Simulation summary

Formula & Symmetry & Case & Functional & Result & observed \\
\hline
GaAlSb2 & P-4m2 & - & r2SCAN meta-GGA & calculated energy band gap 1.08 eV & - \\
MnNi$_{3}$O$_{4}$ & Cmmm & - & a learned potential, quasi-harmonic to first order, on a structure that the potential relaxed and DFT didn't & direction-averaged linear CTE at 300 K (MLIP) 10.1 10⁻⁶/K; average linear CTE (300–1000 K, MLIP) 11.7 10⁻⁶/K; thermodynamic Grüneisen parameter at 300 K computed with a machine-learned interatomic potential 1.65; thermal pressure coefficient at 300 K from a machine-learning potential 5.92 MPa/K; a-axis CTE at 300 K (MLIP) 9.6 10⁻⁶/K; linear thermal expansivity parallel to b at T = 300 K (machine-learned force field) 10.5 10⁻⁶/K & - \\
TiAl2B6 & R-3m & - & PET-OMAD-S (machine-learned potential) & volume per atom 8.4 A^3/atom & - \\
cubic barium chloride & Fm-3m & - & HSE06@PBE & calculated smallest valence-to-conduction band gap at the same k-point 6.942 eV & - \\
c-boron nitride & - & +1% (001) biaxial strain & DFT (PBEsol) & conduction-band effective mass 0.38 m_0 & - \\
HgPbF$_{4}$ & R-3m & - & r2SCAN meta-GGA & volume per atom 15.7 A^3/atom & - \\
hexagonal molybdenum phosphide & - & +4.5% (10-10) biaxial strain & DFT (PBE) & volume per atom 15.3 A^3/atom & unstrained MoP (P-6m2): volume 14.35 Å³/atom (diffraction) \\
HgSi2O5 & C2 & - & r²SCANh & calculated E$_{g}$ (direct) 5.15 eV; ρ$_{calc}$ 4.19 g/cc; decomposition energy ΔE$_{d}$ (compound minus competing phases) 48 meV atom⁻¹ & - \\